{"formula": "Ge2Pd2Sr", "sg": "I4/mmm, no. 139", "xc": "r2SCAN meta-GGA", "electrical resistivity at 300 K [uOhm cm]": 30.5}
{"formula": "P2VW", "sg": "P63/mmc, no. 194", "xc": "DFT (PBEsol)", "V/N [Å³/atom]": 13.6}
{"formula": "MoZrTiN3", "sg": "I4mm", "xc": "PET-OMAD-S (machine-learned potential)", "heat of formation [eV/atom]": -1.37}
{"formula": "K2TeBr2F4", "sg": "I4/mmm", "xc": "r2SCAN meta-GGA", "D_calc [g/cm3]": 3.26, "ΔE vs. competing phases [meV atom⁻¹]": 62, "atomization energy per atom [eV/atom]": 3.25}
{"formula": "w-BN", "sg": "P63mc, no. 186", "xc": "PET-OMAD-S (machine-learned potential)", "Hill-averaged shear modulus GH [GPa]": 360.6, "polycrystalline Young's modulus (Hill) [GPa]": 813.9, "second-order elastic constant C11 [GPa]": 881.5, "second-order elastic constant C12 [GPa]": 163.5, "second-order elastic constant C13 [GPa]": 47.19, "second-order elastic constant C33 [GPa]": 1008, "observed": "BN (cubic, F-43m): shear modulus 405 GPa (polycrystal, 298 K, binderless sintered, grain size 2-12 um); BN (hexagonal, P63/mmc): Young's modulus 84 GPa (ceramic)"}
{"formula": "Mg2PdPt", "sg": "P4/mmm, no. 123", "xc": "r2SCAN meta-GGA", "D_calc [g/cm3]": 9.35, "ΔE vs. competing phases [meV atom⁻¹]": 5, "atomization energy per atom [eV/atom]": 4.12, "total density of states (TDOS) at EF [per eV per atom]": 0.21}
{"formula": "KTaW2O9", "sg": "C2", "xc": "r2SCAN meta-GGA", "D_calc [g/cm3]": 6.52, "ΔE vs. competing phases [meV atom⁻¹]": -1, "atomization energy per atom [eV/atom]": 6.44}
{"formula": "Li5PO", "sg": "Pnma", "xc": "the RPA on the volume (on PBEsol's orbitals)", "RPA equilibrium volume [Å³/atom]": 11.55}
{"formula": "Mg3Zr", "sg": "Pm-3m, no. 221", "case": "using the ZrCd3 cell parameters", "xc": "DFT (PBE)", "mean nearest-neighbour (NN) spacing [Å]": 3.131, "Mg-site bond length averaged over the 12 nearest neighbours [Å]": 3.131}
{"formula": "TiN on GaN with an interlayer of 13 aluminum nitride planes followed by one gallium nitride plane (strain −2.2%, indium in plane no. 2 of the channel)", "xc": "LDA", "remark": "planes in order from the GaN", "sheet carrier density [10¹²/cm²]": 30.8, "barrier height (mean) [eV]": 2.11, "min. buckling of a nitride atomic layer [Å]": 0.58, "depth of the electron gas [Å]": 3.44, "intersubband energy separation ΔE [eV]": 1.10}
{"formula": "AlGaN2", "sg": "P4/mmm, no. 123", "xc": "r2SCAN meta-GGA", "lowest Γ-point phonon frequency excluding acoustic modes (imaginary reported as negative) [cm-1]": 237.2}
{"formula": "Os", "sg": "P63/mmc", "case": "+1.6% biaxial strain in the (0001) plane, other dimensions held", "xc": "PBEsol+SOC", "electronic density of states near the Fermi level (within about 0.2 eV) [states/eV per atom]": 0.631, "mean carrier speed at the Fermi energy [10⁵ m/s]": 7.249}
{"formula": "Re3B", "sg": "Cmcm", "case": "no spin", "xc": "r2SCAN meta-GGA", "V/N [Å³/atom]": 12.3, "observed": "Re3B (Cmcm): volume 12.21 Å³/atom (diffraction)"}
{"formula": "MgCd3O4", "sg": "Pm", "xc": "r2SCAN meta-GGA", "mean separation ⟨d⟩ between cadmium and its 4 closest neighbors [Å]": 2.200}
{"formula": "H4HfZr", "sg": "R-3m, no. 166", "xc": "AM05", "electronic density of states near the Fermi level (within about 0.4 eV) [states/eV per atom]": 0.293}
{"formula": "Pb2S4SbTl", "sg": "Cm, no. 8", "xc": "r2SCAN meta-GGA", "magnetization M [μB per atom]": 0.00}